Simulation summary

zero-dimensional perovskite PbCs₄Br₆; r²SCAN+rVV10; rms displacement of Cs along c at 298 K 0.171 Å; r.m.s. amplitude of thermal vibration of Cs transverse to the c-axis at T = 298 K 0.188 Å; rms displacement of Pb along c at 298 K 0.138 Å; r.m.s. amplitude of thermal vibration of Pb transverse to the c-axis at T = 298 K 0.147 Å; rms displacement of Br along c at 298 K 0.172 Å; r.m.s. amplitude of thermal vibration of Br transverse to the c-axis at T = 298 K 0.177 Å
tetragonal MoGe₂; DFT (LDA); mean atomic volume 14.5 Å³ per atom [measured: MoGe2 (Pnma): volume = 15.65 Å³/atom (diffraction)]
In₃Mg₅ (Fmmm); DFT-r2SCAN; calculated energy gap 0.00 eV
TiCoCs₂S₄ (Fddd); r²SCAN+rVV10; me* (DOS) 14 m_0; NC (300 K) 1.3e+21 per cm³; spacing of the two lowest conduction bands in the spin channel of the CBM 0.00 eV; hole effective mass 40 m_0; hole DOS mass mdh 15 m_0; VB effective density of states at 300 K 1.5e+21 per cm³
Ba3Zn2Sn7 (Cmmm); DFT-r2SCAN; ρλ product along the least favorable axis 48.5 ×10⁻¹⁶ Ω m²
Ba5Pb3 (I4/mcm); DFT-r2SCAN; density 5.99 g/cc; decomposition energy (negative if stable) 20 meV atom⁻¹; cohesive energy Ec 3.06 eV per atom; density of states at the Fermi energy 0.21 per eV per atom
ZrTeO₅ (C2/c); DFT-r2SCAN; E_hull 0.0 meV atom⁻¹; cohesive energy Ec 5.33 eV per atom; density 5.61 g/cc; ΔEf with SOC -2.157 eV per atom
GaSrSbO₅ (C2/c); DFT-HSE06; calculated energy gap 4.09 eV
Ga₅Rh₆Nb (Immm); DFT-r2SCAN; average partial charge on niobium by Bader partitioning 1.45 e; average partial charge on rhodium by Bader partitioning -0.72 e; average partial charge on gallium by Bader partitioning 0.57 e
K3BP2 (C2/c), (110) surface, ending in P over K; r²SCAN+rVV10; calculated surface electronic gap 1.86 eV
Pd₅Ni₃Te (C2/m); DFT-PBEsol; mean atomic volume 14.2 Å³ per atom
PdMgP (P-62m); DFT-r2SCAN; mean atomic volume 15.6 Å³ per atom
Cu2ZrSn (Fm-3m); DFT-r2SCAN; B0 129 GPa
rutile-type CoF₂; r²SCAN+U; Co phonon band center 221 cm^-1; F phonon band center 294 cm^-1
Pd₈LaBaB₂ (P6/mmm); DFT-r2SCAN; stiffness coefficient c11 203 GPa; stiffness coefficient c12 99.7 GPa; stiffness coefficient c13 76.2 GPa; stiffness coefficient c33 216 GPa; stiffness coefficient c44 40.2 GPa
Pb₄Cs₃F₁₂ (Im-3m); DFT-r2SCAN; plasma frequency ωp 2.00 eV; Fermi velocity vF (rms) 4.76 ×10⁵ m/s; ρλ 62.9 ×10⁻¹⁶ Ω m²
Rb2ZrCl4Br2 (I4/m), (101) surface, 11.9 Å film; HSE12; calculated lowest direct band-gap energy E_dir 4.989 eV [measured: bulk Rb2ZrCl4Br2 (alloy, Fm-3m): optical gap = 3.78 eV (optical band gap)]
KPtP₂O₈ (P-3); DFT-r2SCAN; D(EF) 0.25 per eV per atom
ThCeCN (P4/mmm); DFT-r2SCAN; mean atomic volume 18.0 Å³ per atom
SnRhSm (P-62m); DFT-r2SCAN (remark: metallic, and in good metals electrons carry most of the heat); carrier thermal conductivity at 300 K according to the Wiedemann–Franz law 9.8 W/mK; Pugh's ratio B/G 3.62; longitudinal wave velocity 4.01 km s⁻¹; shear sound velocity 1.80 km s⁻¹; vm 2.03 km s⁻¹; ΘD 217 K; κ_min 0.55 W/mK
BiGaAu₅ (P4/mmm); DFT-r2SCAN; 400–700 nm absorption cross section per volume of a sphere in water in the small-particle limit 18 μm²/μm³; 700–1350 nm absorption cross section per volume of a sphere in water in the small-particle limit 2.8 μm²/μm³
HfK₂O₃ (Cmcm); DFT-r2SCAN; shear modulus 20.6 GPa; E-modulus 54.9 GPa
Bi₂Au₂AgK₂Fr (C2/m); DFT-r2SCAN; heat of formation -0.43 eV per atom
Sr2ZnAl7 (P4mm); DFT-r2SCAN; mean atomic volume 21.6 Å³ per atom